DFT results

When Al₂IrO₆ (space group P321) is calculated with r2SCAN+rVV10, the formation enthalpy is -2.1 eV per atom. We ran r2SCAN+U on Ba₄CeV₃O₁₂ (space group Im3̄m) and found that its ⟨μ_spin(V)⟩ including induced moments is 1 μ_B. We ran r²SCAN on orthorhombic aluminium magnesium boride and found that its volume-specific absorption cross-section σ_abs/V of a small sphere in H₂O (400–700 nm) is 4.3 μm²/μm³ and its volume-specific absorption cross-section σ_abs/V of a small sphere in H₂O (700–1350 nm) is 9.8 μm²/μm³. When a tetragonal InGaAs₂(100) [zincblende (110)]/tetragonal AlInAs₂(100) [zincblende (110)] junction is calculated with r2SCAN+rVV10 with dielectric-dependent hybrid r2SCAN band edges (remark: not checked against measurements), the VBO (InGaAs₂ relative to AlInAs₂) is 0.34 eV and the CBO (InGaAs₂ relative to AlInAs₂) is -0.67 eV. We ran r²SCAN on ZrCoZn2 (space group Pmmn) and found that its mean net atomic charge of Zr from Bader analysis is 1.50 e, its mean net atomic charge of Co from Bader analysis is -0.95 e and its mean net atomic charge of Zn from Bader analysis is -0.28 e. When Li₂PbUBr₈ (space group P1̄) is calculated with r2SCAN+U, the U local moment is 1.95 μ_B. When a hydrogen interstitial in Al₅As₃S₃ (space group Pmm2) (growth conditions most conducive to defect formation) is calculated with r2SCAN with HSE06 band edges (remark: further charges may be stable), the formation energy (charge +1, Fermi level at VBM) is -0.03 eV and the formation energy (charge -1, Fermi level at VBM) is 2.81 eV. When La₂Ni₃SnGe₄ (space group P4̄m2) is calculated with r²SCAN, the main component V_zz of the EFG tensor at La is 5.42 ×10²¹ V/m², the electric field gradient asymmetry η at the lanthanum nucleus is 0.76, the size of the La NMR quadrupolar coupling C_Q is 27.0 MHz, the highest NQR transition frequency for La is 5.44 MHz, the main component V_zz of the EFG tensor at Sn is -8.17 ×10²¹ V/m² and the electric field gradient asymmetry η at the tin nucleus is 0.00. We ran r²SCAN on Rh₃Bi₂Se₂ (space group C2/m) and found that its Bader volume averaged over Rh sites is 17.4 Å³, its Bader volume averaged over Bi sites is 24.5 Å³ and its Bader volume averaged over Se sites is 23.8 Å³. When positive charge carriers (holes) in Ba₃Y₄O₉ (space group R32) is calculated with HSE06 with spin–orbit coupling (remark: The holes are so heavy that they may hop rather than move in bands, which the calculation assumes), the Seebeck coefficient (1e+18 cm⁻³ doping, 900 K) is 872 μV/K, the Seebeck coefficient (1e+19 cm⁻³ doping, 900 K) is 674 μV/K, the Seebeck coefficient (1e+20 cm⁻³ doping, 900 K) is 476 μV/K and the Seebeck coefficient (1e+21 cm⁻³ doping, 900 K) is 280 μV/K. We ran r²SCAN on Mg3UN4 (space group I4/mmm) and found that its main component V_zz of the EFG tensor at U is 26.0 ×10²¹ V/m² and its electric field gradient asymmetry η at the uranium nucleus is 0.00. When gamma-cuprous bromide (space group F4̄3m) is calculated with a thermal average over PBEsol's bands (fitted to HSE06's), the m*_cond (electrons, HSE06 bands) is 0.246 m_e. When the (100) surface of In3GaAlSb5 (space group Imm2) (6.8 Å film) is calculated with LDA, the surface ionization potential is 4.7 eV. In the lab, MnNiSb (F-43m) shows an ordered moment of 3.85 μB (for Mn, XMCD sum rules) and an ordered moment of 0.19 μB (for Ni, 15 K, polarized neutron scattering). We ran rev-vdW-DF2 on C1b MnNiSb and found that its site-resolved spin magnetic moment of Mn is 3.58 μ_B and its site-resolved spin magnetic moment of Ni is 0.29 μ_B. When Rb3Ag2NpBr9 (space group P-3m1) is calculated with r2SCAN+rVV10, the hole effective mass in the ab plane is 1.8 m_e and the hole eff. mass (c direction) is 3.9 m_e. We ran r2SCAN with HSE06 band edges on a substitutional carbon impurity at the silicon site in β-silicon nitride (space group P6₃/m) and found that its transition level ε(0/+) measured from the VBM is 0.40 eV, its transition level ε(0/+) measured down from the CBM is 5.37 eV, its transition level ε(-/0) measured from the VBM is 4.22 eV, its transition level ε(-/0) measured down from the CBM is 1.55 eV, its transition level ε(2-/-) measured from the VBM is 4.36 eV and its transition level ε(2-/-) measured down from the CBM is 1.41 eV. When Ag₂CuFeO₄ (space group P2/m) is calculated with r2SCAN+U, the electron effective mass in a direction tilted 8 degrees from the a axis is 1.2 m_e, the effective mass of electrons along the crystallographic b axis is 1.4 m_e and the electron mass 8° off the ab-plane normal is 7.2 m_e. When a hydrogen interstitial in Mg₂Ti₃O₈ (space group P6₃mc) is calculated with r2SCAN with HSE06 band edges (remark: further charges may be stable), the zero-phonon line for hole capture in charge state 0 is 3.71 eV, the reorganisation energy λ for hole capture by a centre of charge 0 is 0.76 eV, the avg. phonon energy (h⁺ capture at q = 0) is 77 meV, the lower-bound Huang-Rhys factor for capture of a hole by the defect with charge 0 is 9.9, the ΔE_b (classical, nonradiative hole capture, q = 0) is 2.89 eV and the E_em (radiative h⁺ capture, initial charge 0) is 2.96 eV. We ran r2SCAN+U+rVV10 on Cs₂VI₂Cl₄ (space group Immm) and found that its mean net atomic charge of Cs from Bader analysis is 0.86 e, its mean net atomic charge of V from Bader analysis is 1.81 e, its mean net atomic charge of I from Bader analysis is -0.48 e and its mean net atomic charge of Cl from Bader analysis is -0.64 e. When melt-quenched amorphous Si₀.₅₆Ge₀.₂₃Na₀.₂₁O₁.₆₈₅ is calculated with r2SCAN+rVV10 (remark: a learned potential made the glass; this method failed its lab check; its conductivities tend to be low), the AF thermal conductivity at 600 K is 0.798 W/m·K. We ran r2SCAN with HSE06 band edges on a boron-site vacancy in Tm₃B₅O₁₂ (space group Pmna) (8i Wyckoff site with reduced coordinates (0.2, 0.47, 0.15)) and found that its unpaired-spin count for q = +2 is 1, its unpaired-spin count for q = +1 is 0.00, its unpaired-spin count for q = -1 is 2, its unpaired-spin count for q = -2 is 1 and its unpaired-spin count for q = -3 is 0.00. We ran HSE06, corrected for spin-orbit coupling on pyrochlore ytterbium titanate and found that its formation enthalpy is -3.4 eV per atom. When Y2Au2Sn (space group P42/mnm) is calculated with r²SCAN, the calculated band gap is 0.0 eV. When Sn₃Se₃S (space group Cmcm) is calculated with r2SCAN+rVV10, the sulfur 3p band centre (filled states only, Fermi level at zero) is -2.75 eV.